With r²SCAN shifted to the HSE06 gap, we obtain for tetragonal SrCuO2 a refractive index at long wavelengths of 2.49, an electronic permittivity of 6.18, a refractive index at 589 nm of 2.88, a birefringence at long wavelengths of 0.795, a birefringence at 589 nm of 1.259 and an onset of direct absorption at 1 per μm of 2.91 eV. With r²SCAN+rVV10 shifted to the HSE06 gap, we obtain for C10H10Na2O8S2 (space group P21/c) a refractive index at long wavelengths of 1.75, an electronic permittivity of 3.07, a refractive index at 589 nm of 1.81, a birefringence at long wavelengths of 0.125, a birefringence at 589 nm of 0.155 and a Abbe number of 17. Calculations on NH4MnAs3S6 (space group R3) with r²SCAN shifted to the HSE06 gap yield a refractive index at long wavelengths of 2.45, an electronic permittivity of 6.02, a refractive index at 589 nm of 2.64, a birefringence at long wavelengths of 0.217, a birefringence at 589 nm of 0.239 and a Abbe number of 9.0. Calculations on rhombohedral RbAgPb2Br6 (space group R3) with r²SCAN+rVV10 shifted to the HSE06 gap yield a refractive index at long wavelengths of 2.09, an electronic permittivity of 4.36, a refractive index at 589 nm of 2.20, a birefringence at long wavelengths of 0.009, a birefringence at 589 nm of 0.009 and a Abbe number of 12. With r²SCAN+rVV10 shifted to the HSE06 gap, we obtain for orthorhombic K3NbTe2S2 (space group Fmm2) a refractive index at long wavelengths of 2.27, an electronic permittivity of 5.15, a refractive index at 589 nm of 2.67, a birefringence at long wavelengths of 0.172, a birefringence at 589 nm of 0.649 and an onset of direct absorption at 1 per μm of 2.07 eV. Calculations on rhombohedral ZnIn2S4 (space group R3m) with r²SCAN+rVV10 shifted to the HSE06 gap yield a refractive index at long wavelengths of 2.57, an electronic permittivity of 6.60, a refractive index at 589 nm of 2.80, a birefringence at long wavelengths of 0.182, a birefringence at 589 nm of 0.437 and an onset of direct absorption at 1 per μm of 1.71 eV. In the lab, it shows a refractive index of 2.5 (single crystal, at 480 nm, interference fringes at 10 micrometre wavelength). In the lab, ZnIn2S4 (phase not stated) shows an electronic permittivity of 6 (in the basal plane, 300 K, uniaxial (non-spinel) modification, infrared). Calculations on orthorhombic Fr3IF2 (space group Immm) with r²SCAN shifted to the HSE06 gap with spin–orbit coupling yield a refractive index at long wavelengths of 1.68, an electronic permittivity of 2.83, a refractive index at 589 nm of 1.71, a birefringence at long wavelengths of 0.018, a birefringence at 589 nm of 0.021 and a Abbe number of 33. Calculations on tetragonal perovskite CsPbIBr2 (space group P4/mbm) with r²SCAN shifted to the HSE06 gap with spin–orbit coupling yield a refractive index at long wavelengths of 2.24, an electronic permittivity of 5.03, a refractive index at 589 nm of 2.53, a birefringence at long wavelengths of 0.333, a birefringence at 589 nm of 0.647 and an onset of direct absorption at 1 per μm of 1.35 eV. With r²SCAN shifted to the HSE06 gap, we obtain for trigonal NaIrAsO6 (space group P-31c) a refractive index at long wavelengths of 2.47, an electronic permittivity of 6.11, a refractive index at 589 nm of 3.10, a birefringence at long wavelengths of 0.638, a birefringence at 589 nm of 1.303 and an onset of direct absorption at 1 per μm of 1.68 eV. Calculations on triclinic InSe3 (space group P1) with r²SCAN+rVV10 shifted to the HSE06 gap yield a refractive index at long wavelengths of 2.95, an electronic permittivity of 8.69, a refractive index at 589 nm of 3.50, a birefringence at long wavelengths of 0.321, a birefringence at 589 nm of 0.594 and an onset of direct absorption at 1 per μm of 1.44 eV. With r²SCAN+U shifted to the HSE06 gap, we obtain for triclinic Tl2SrUBr8 (space group P-1) a refractive index at long wavelengths of 1.85, an electronic permittivity of 3.43, a refractive index at 589 nm of 1.91, a birefringence at long wavelengths of 0.082, a birefringence at 589 nm of 0.102 and an onset of direct absorption at 1 per μm of 2.78 eV. With r²SCAN+U shifted to the HSE06 gap, we obtain for Rb2Co3F8 (space group C2/m) a refractive index at long wavelengths of 1.45, an electronic permittivity of 2.11, a refractive index at 589 nm of 1.46, a birefringence at long wavelengths of 0.013, a birefringence at 589 nm of 0.014 and a Abbe number of 76.